Calculated properties

- amorphous aluminum-oxygen (40 at.% Al and 60 at.% O), iodine-on-oxygen substitution (I_O), averaged over sites, EF = E_VBM, μ referenced to solid I2 and molecular O2: r2SCAN meta-GGA (remark: the same calculation in HSE06 failed its lab check; a learned potential made the glass) formation energy E^f[X^q] at q = +1 4.28 eV, formation energy E^f[X^q] at q = 0 8.49 eV, formation energy E^f[X^q] at q = -1 12.05 eV
- AgCo2InTe6 (space group P21), no spin: r2SCAN+rVV10 crystallographic density Dx 6.89 g/cm³, energy of cohesion 3.25 eV/atom, density of states at the Fermi energy 0.534 per eV per atom
- HoB12H12 (space group C2/c): r2SCAN shifted to the HSE06 gap (remark: 4f levels left out) computed absorption onset relative to the band gap 0.19 eV, direct optical absorption coefficient α at λ = 589 nm 5.1 per μm, theoretical maximum power conversion efficiency of a 0.5 μm thick solar cell from direct absorption 24.5 %
- MgCdTe2 (space group R3m): r2SCAN+SOC Seebeck coefficient Sa of the undoped material at 900 K -569 uV/K, thermopower S (undoped, c direction, 900 K) -701 uV/K
- ZnSe (space group F-43m), Mn migration by the interstitial mechanism, zinc-blende, charge +1, unpaired electrons: 4: HSE06 hybrid DFT 3D migration barrier 0.42 eV
- dolomite-type BaTi(BO3)2, native titanium interstitial (Ti_i), at the allowed chemical potentials that minimize its formation energy: r2SCAN with HSE06 band edges (remark: further charges may be stable; The perfect crystal gains by a distortion that a defect or a carrier set off in another calculation, so it is probably unstable at 0 K, and these numbers are for the undistorted form) charge-state +4 formation energy (EF at the VB maximum) -9.46 eV, charge-state +3 formation energy (EF at the VB maximum) -6.94 eV
- Ti2PdSi2 (space group C2/m), As substituting for Si (next to 3 Pd, 1 Si and 5 Ti), 1 in 12: PET-MAD-S 1.6 (machine-learned potential) substitution energy 0.44 eV
- BaV2O6 (space group Ccce, No. 68): r2SCAN+rVV10 formation energy -2.82 eV/atom; vs observed: BaV2O6 (C222): formation enthalpy -2.63 eV/atom (298 K, thermochemical tables)
- CsK2IrO4 (space group I4/mmm, No. 139): r2SCAN meta-GGA Vzz(Cs) 13.7 ×10²¹ V/m², EFG asymmetry parameter η at the Cs site 0.00, magnitude of the Cs quadrupole coupling constant 1.13 MHz, maximum cesium nuclear quadrupole resonance (NQR) frequency 0.243 MHz, Vzz(K) 0.74 ×10²¹ V/m², EFG asymmetry parameter η at the K site 0.00
- Ge3Te2Se (space group Pmmn, No. 59), hole transport: r2SCAN+SOC (remark: The undoped crystal's own electrons and holes change the coefficient by 10 μV/K or more up to 10¹⁹ per cm³ at 600 K and up to 10²⁰ at 900 K, and the second set's often at heavier doping and lower temperature too. Those values hang on the gap, and on giving electrons and holes the same relaxation time. r2SCAN usually makes a gap too narrow. HSE06 gives these bands a gap of 0.44 eV) Seebeck coefficient S at room temperature and doping concentration 1e+18 cm⁻³ 363 uV/K, Seebeck coefficient S at room temperature and doping concentration 1e+19 cm⁻³ 185 uV/K, Seebeck coefficient S at room temperature and doping concentration 1e+20 cm⁻³ 70 uV/K, Seebeck coefficient S at room temperature and doping concentration 1e+21 cm⁻³ 37 uV/K
- ThPuTe6 (space group Amm2): r2SCAN+rVV10 cell volume per atom 31.2 Å3/atom
- orthorhombic YMnO3 (space group Pnma), (201) surface: r2SCAN meta-GGA (remark: may be polar) surface formation energy 1.35 J/m²
- L12 TiIr3 (space group Pm-3m): vdW-DF2 electronic density of states near the Fermi level (within about 0.2 eV) 0.835 states/eV per atom, average vF 4.271 10⁵ m/s
- TaSn (space group P2_13, No. 198): r2SCAN+SOC cell volume per atom 19.9 Å3/atom
- YRh2B (space group P6_222, No. 180): r2SCAN meta-GGA density of states at the Fermi level 0.50 per eV per atom
- Ca3Hf3MoN8 (space group R-3m, No. 166): HSE06 hybrid DFT computed band gap 1.11 eV
- Zr8Sb (space group I4/mmm, No. 139): r2SCAN meta-GGA average Zr Bader charge 0.21 e, average Sb Bader charge -1.63 e
- Li2CeBr6 (space group P-31m, No. 162): r2SCAN+rVV10 bulk elastic modulus 16 GPa
- SNAS (Sr3Al3NbSi2O14), evaluated at temperature T = 300 K: r2SCAN meta-GGA cutoff frequency for 50% of the phonon heat transport 64 1/cm, cutoff frequency for 90% of the phonon heat transport 310 1/cm
- IrPt2Cu (space group R-3m): r2SCAN meta-GGA magnetization M 0.00 μB per atom
- Ca3Zn3Al10Te20 (space group P1, No. 1), neutral aluminum vacancy (V_Al): r2SCAN meta-GGA (remark: unsure) ΔM_tot per vacancy 0.00 μB
- Cu3Ni4ZrO12 (space group Im-3, No. 204), u: 8.0, double counting: following, bands: r2scan, kelvin: 600: r2SCAN+DMFT at 600 K with U = 8 eV spectral weight on magnetic ions normalised to the total at the poorer edge of the DMFT energy gap, assigned 0 if there is no gap or a broad band sets it 0.00 %
- MgAg3Ga6 (space group Cmc2_1, No. 36): r2SCAN meta-GGA density of states at the Fermi level 0.31 per eV per atom
- Ce2Ni21B6 (space group Fm-3m, No. 225): r2SCAN meta-GGA Ce 5d electron count per atom (filled states) 3.1, centre of gravity of the occupied Ce 5d states with respect to the Fermi energy -3.45 eV, Ce 4f electron count per atom (filled states) 1.1, centre of gravity of the occupied Ce 4f states with respect to the Fermi energy -1.89 eV, Ni 3d electron count per atom (filled states) 8.8, centre of gravity of the occupied Ni 3d states with respect to the Fermi energy -2.14 eV
- CuTaO3 (001) (space group C2/m, No. 12), on: anion: r2SCAN meta-GGA E_ads(H) on an anion 1.13 eV
- TlGaO2 (space group Ima2): DD-RSH-CAM with spin-orbit coupling computed band gap 3.39 eV
- Sr2BiGaS5 (space group Cmc2_1, No. 36): r2SCAN+rVV10 average frequency weighted by the Sr partial VDOS 110 1/cm, average frequency weighted by the Bi partial VDOS 85 1/cm, average frequency weighted by the Ga partial VDOS 177 1/cm, average frequency weighted by the S partial VDOS 219 1/cm
- Y5Si4 (space group P2_1/c, No. 14): r2SCAN meta-GGA crystallographic density Dx 4.37 g/cm³, energy above the lowest-energy combination of other phases 11 meV atom⁻¹, energy of cohesion 5.20 eV/atom, density of states at the Fermi energy 0.44 per eV per atom; vs observed: Y5Si4 (phase not stated): density 4.51 g/cm³ (X-ray)
- C24H12Br2O6 (space group P-1): r2SCAN+rVV10 convex hull distance ΔE_hull 394 meV atom⁻¹, energy of cohesion 5.36 eV/atom, crystallographic density Dx 1.90 g/cm³
- Li3TaO4 (space group Pmn2_1, No. 31): r2SCAN meta-GGA formation energy -2.72 eV/atom
- TaTiW2Mo2 (space group I4/mmm, No. 139): HSE06 hybrid DFT electronic density of states near the Fermi level (within about 0.4 eV) 0.669 states/eV per atom
- RuPdSb (space group F-43m, No. 216): DFT (PBEsol) cell volume per atom 18.2 Å3/atom